{"formula": "RhTa2Se6", "sg": "C2/m", "xc": "r2SCAN+rVV10", "mean interband ε2 from 800 to 2500 nm": 6.9}
{"formula": "AgZn2AlSe4", "sg": "I-4", "xc": "perturbation theory for the dielectric response (r2SCAN)", "electronic permittivity behind the polarons": 6.35}
{"formula": "WC-type NbN", "case": "under +4.5% shear between [11-20] and [1-100]", "xc": "PET-MAD-S 1.6 (machine-learned potential)", "energy relative to the unstrained cell [meV/atom]": 11.71, "shear stress [GPa]": 7.772}
{"formula": "Co3CrSc2", "sg": "P6_3/mmc", "xc": "r2SCAN+SOC", "orbital moments (spins along c, Sc) [μB]": -0.004, "orbital moments (spins along c, Co) [μB]": 0.068, "orbital moments (spins along a, Co) [μB]": 0.061}
{"formula": "cubic perovskite MgCsCl3", "sg": "Pm-3m", "xc": "HSE06", "computed band gap [eV]": 5.44, "experiment": "MgCsCl3 (P63/mmc): band gap = 8.5 eV"}
{"formula": "InB4NAs4", "sg": "R3m", "case": "+2.4% biaxial strain in (10-10), no Poisson relaxation", "xc": "r2SCAN", "energy relative to the unstrained cell [meV/atom]": 16.91, "mean in-plane stress, positive in tension [GPa]": 7.501}
{"formula": "PtRuLa2", "sg": "P4/mmm", "xc": "r2SCAN", "states at the Fermi level per eV per atom of its element (La 5d)": 0.21, "states at the Fermi level per eV per atom of its element (La 4f)": 0.029, "states at the Fermi level per eV per atom of its element (Ru 4d)": 0.29, "states at the Fermi level per eV per atom of its element (Pt 5d)": 0.059}
{"formula": "Cd2MgPClI2", "sg": "Pm", "xc": "PBEsol", "remark": "without LO-TO splitting", "highest zone-center phonon frequency [cm⁻¹]": 356}
{"formula": "C8H8Br2N4O2Re", "sg": "C2/c", "xc": "r2SCAN+rVV10", "site moments (Re) [μB]": 0.34, "site moments (Br) [μB]": 0.06}
{"formula": "Zr2TiRh4As4", "sg": "Pm", "xc": "r2SCAN", "formation energy [eV per atom]": -0.92}
{"formula": "C15H19NO5", "sg": "P-1", "xc": "r2SCAN+rVV10", "electron density of states mass [m_e]": 8.3, "effective density of conduction states at 300 K [per cm³]": 6e+20, "distance to the next conduction band [eV]": 0.07, "hole density of states mass [m_e]": 23, "effective density of valence states at 300 K [per cm³]": 2.8e+21, "distance to the next valence band [eV]": 0.00}
{"formula": "C8H12CuN6O6", "sg": "P-1", "xc": "HSE06", "sizes of the largest moments within atomic spheres (Cu) [μB]": 0.71}